zinc-blende ZnS (F4̄3m), under biaxial strain of +3% in the (001) plane | HSE06 hybrid DFT | calculated lowest direct band-gap energy E_dir: 3.238 eV; vs lab value: unstrained ZnS (cubic, F-43m): band gap 3.8 eV (single crystal)
ordered Hf₀.₇₅Zr₀.₂₅O₂ (I4̄2m) | rVV10+U | calculated lowest direct band-gap energy E_dir: 4.441 eV
potassium cadmium phosphide KCdP (P4/nmm) | HSE06 hybrid DFT | calculated lowest direct band-gap energy E_dir: 1.323 eV
HfAsI (P3m1), under biaxial strain of -2% in the (0001) plane | HSE06 hybrid DFT | calculated lowest direct band-gap energy E_dir: 2.419 eV
C (Fd3̄m) | GW (G0W0@PBE) | calculated lowest direct band-gap energy E_dir: 7.438 eV; vs lab value: smallest direct gap 7.3 eV (ultraviolet reflectance with Kramers-Kronig analysis)
Al3As2Sb (Imm2) | HSE06@PBE | calculated lowest direct band-gap energy E_dir: 1.674 eV
Li₃Cl₂I(100) slab (I4/mmm), t_film = 11.6 Å | HSEsol | calculated lowest direct band-gap energy E_dir: 4.156 eV
cubic GaP | HSE06 hybrid DFT | calculated lowest direct band-gap energy E_dir: 2.884 eV; vs lab value: smallest direct gap 2.77 eV (E0 transition)